{"formula": "B0.67C0.33N0.67 (F-43m, 300 K)", "source": "lab-measured", "bulk modulus [GPa]": 355}